Calculated properties

KGeNO (Pca21)
functional: hybrid DFT (HSE06)
cell parameter a: 5.746 Å
unit-cell edge length b: 8.113 Å
lattice constant c: 5.228 Å
density ρ: 3.863 g cm⁻³
average distance from each atom to its closest neighbor: 1.999 Å
shortest interatomic contact: 1.734 Å
expt.: a = 5.738, b = 8.053, c = 5.217 Å (on the paper's own axes)

V6CoRh (No. 200)
functional: DFT (r2SCAN)
DOS at the Fermi level: 0.57 per eV per atom

diamond cubic silicon, pair made of a Ni interstitial and N on a lattice site
functional: hybrid DFT (HSE06)
remark: the host may rearrange around N_Si–Ni_i(0)
E(+1/0) - E_VBM: 0.35 eV
E_CBM - E(+1/0): 0.79 eV

orthorhombic calcium titanium oxide (No. 62)
functional: DD-r²SCANH
calculated E_gap: 4.32 eV
expt.: band gap 3.2 eV (powder, 295 K, UV-vis absorption)

FrRbH2Cl4 (I422)
functional: r²SCAN+rVV10
conduction-band density-of-states effective mass: 0.42 m₀
effective density of states in the conduction band at 300 K: 6.8e+18 cm^-3
energy separation between the two lowest conduction bands: 1.12 eV
valence-band hole effective mass: 2.6 m₀
density of states effective mass of holes: 5.7 m₀
valence band effective density of states Nv at 300 K: 3.5e+20 cm^-3

BaGaN (Pmma)
functional: r²SCAN+rVV10
shear modulus of elasticity: 30.0 GPa
E-modulus: 73.1 GPa
Poisson coefficient: 0.22
density ρ: 5.41 g cm⁻³
inverse volume compressibility: 40.1 GPa
elastic anisotropy index Aᵁ: 1.5

BaCuAgGe2 (No. 119)
functional: DFT (r2SCAN)
per-atom electron population of the occupied Ba(5p) states: 6.0
barycentre of the filled part of the Ba 5p band referenced to the Fermi energy: -13.18 eV
per-atom electron population of the occupied Cu(3d) states: 9.8
barycentre of the filled part of the Cu 3d band referenced to the Fermi energy: -2.77 eV
per-atom electron population of the occupied Ag(4d) states: 9.8
barycentre of the filled part of the Ag 4d band referenced to the Fermi energy: -5.16 eV

non-crystalline Ge50Sn15S35
functional: r²SCAN+rVV10
remark: a learned potential made the glass
density ρ: 4.55 g cm⁻³

Ag2(NH3)4SO4 (P-421c)
functional: r²SCAN and r²SCAN+rVV10
total (electronic + ionic) dielectric constant: 5.4
expt.: static permittivity 5.29 (single crystal, along c, 293 K)

Pd3In2Se2 (R-3m)
functional: DFT (r2SCAN)
unscreened Drude plasma frequency ħω_p: 2.90 eV
lowest of the three principal unscreened plasma energies: 2.79 eV
lowest plasmon energy ħω_pl: 12.60 eV
solar absorptance of an opaque sample: 49 %
visible light transmittance of a 10 nm film: 34 %
spectral width of the hyperbolic regime: 0.00 eV

Pu2SiO5 (No. 15)
functional: r²SCAN+U
E_above_hull: 0.0 meV atom⁻¹
density ρ: 8.25 g cm⁻³

AsTe(111) surface (No. 225), top layer a half layer of Te, then As
functional: r²SCAN+rVV10
outward relaxation of surface Te atoms relative to the slab center: -0.27 Å

Na2CdUCl8 (P2/m)
functional: r²SCAN+U
centre of gravity of the occupied Cl 3p states with respect to the top of the valence band: -2.18 eV

La4CuPdSn8 (No. 8)
functional: DFT (PBEsol)
Cu–neighbour distance averaged over the 5 closest atoms: 2.598 Å
Pd–neighbour distance averaged over the 5 closest atoms: 2.649 Å

Y3Sc3Ni (No. 12)
functional: DFT (r2SCAN)
Fermi-level DOS projected onto Y 4d orbitals (per eV per Y atom): 0.92
Fermi-level DOS projected onto Sc 3d orbitals (per eV per Sc atom): 0.97
Fermi-level DOS projected onto Ni 3d orbitals (per eV per Ni atom): 0.44

Ta3NiRu2 (No. 65)
functional: DFT (r2SCAN)
density of states at the Fermi energy including spin-orbit interaction: 0.55 per eV per atom
cohesion energy calculated with SO coupling: 6.86 eV atom⁻¹

Y2Mo4O15 (No. 14), N replacing O, site 4e at 0.26 0.64 0.38
functional: hybrid DFT (HSE06)
remark: further charges may be stable
E(+2/+1) - E_VBM: 2.11 eV
E_CBM - E(+2/+1): 2.69 eV
E(+1/0) - E_VBM: 2.22 eV
E_CBM - E(+1/0): 2.58 eV

TlSbF6 (thallium hexafluoroantimonate) (No. 166)
functional: r²SCAN+U
shear modulus of elasticity: 8 GPa
E-modulus: 20 GPa

RhZn2Ga (No. 11)
functional: PET-OMAD-S (machine-learned potential)
formation energy per atom: -0.39 eV atom⁻¹

CaLaPd2 (No. 26)
functional: DFT (r2SCAN)
elastic constant C44: 21.0 GPa
elastic constant C55: 24.8 GPa
elastic constant C66: 31.9 GPa

Mn2Fe2N (No. 123)
functional: rev-vdW-DF2
net magnetization: 1.99 μB per atom

Zr2TiPd4As4 (No. 6), p-type carriers
functional: HSE06 with spin–orbit coupling
S at carrier concentration 1e+18 cm⁻³ and T = 300 K: -2 uV/K
S at carrier concentration 1e+19 cm⁻³ and T = 300 K: -2 uV/K
S at carrier concentration 1e+20 cm⁻³ and T = 300 K: -1 uV/K
S at carrier concentration 1e+21 cm⁻³ and T = 300 K: 19 uV/K

C28H16Cu2F8N2O10 (No. 2)
functional: r²SCAN+rVV10
elastic constant C45: -1.9 GPa
elastic constant C46: 7.3 GPa
elastic constant C56: -0.7 GPa

CaGeTe2 (No. 123), no spin
functional: r²SCAN+rVV10
V/N: 29.4 Å3/atom

Nb12GaSn3 (No. 47)
functional: DFT (r2SCAN)
K0: 171 GPa

AsS2 (No. 5), isolated sheet, 2 layers
functional: HSE06+D3
energy of cleavage: 0.20 J m-2

MoO3 (molybdenum(VI) oxide) (No. 7)
functional: r²SCAN+rVV10
remark: without LO-TO splitting
ω_max(Γ): 1018 cm-1
expt.: MoO3 (orthorhombic alpha, Pnma): highest zone-centre phonon 996 cm⁻¹ (300 K, micro-Raman)

Zr2CrSi2 (No. 12)
functional: DFT (r2SCAN)
elastic constant C44: 108 GPa
elastic constant C55: 95.3 GPa
elastic constant C66: 111 GPa
elastic constant C15: -9.1 GPa
elastic constant C25: -1.0 GPa
elastic constant C35: 8.2 GPa

Pb(SH)2 (Pm)
functional: DFT (r2SCAN)
principal EFG component Vzz at the Pb site: -43.6 ×10²¹ V/m²
ηQ(Pb): 0.11

CsNF6 (R-3m)
functional: DFT (r2SCAN)
per-atom electron population of the occupied Cs(5p) states: 6.0
centre of gravity of the occupied Cs 5p states with respect to the top of the valence band: -3.75 eV
per-atom electron population of the occupied N(2p) states: 2.0
centre of gravity of the occupied N 2p states with respect to the top of the valence band: -6.95 eV
per-atom electron population of the occupied F(2p) states: 5.2
centre of gravity of the occupied F 2p states with respect to the top of the valence band: -1.69 eV

Hg2CdTe2S (No. 36)
functional: r²SCAN with spin–orbit coupling
remark: The undoped crystal's own electrons and holes change the coefficient by 10 μV/K or more up to 10¹⁸ per cm³ at 300 K, up to 10¹⁹ at 600 K and up to 10²⁰ at 900 K, and the second set's often at heavier doping and lower temperature too. Those values, of which some even have their sign reversed, hang on the gap, and on giving electrons and holes the same relaxation time. r2SCAN usually makes a gap too narrow. HSE06 gives these bands a gap of 0.47 eV
σcc/τ at zero doping and T = 300 K: 0.12 ×10¹⁸ per Ω m s
σcc/τ at zero doping and T = 600 K: 0.67 ×10¹⁸ per Ω m s
σcc/τ at zero doping and T = 900 K: 1.6 ×10¹⁸ per Ω m s

Mg3N2 (Ia-3), Sc on Mg's site
functional: r²SCAN with HSE06 band edges
remark: further charges may be stable
E(+1/0) - E_VBM: 2.72 eV
E_CBM - E(+1/0): 0.03 eV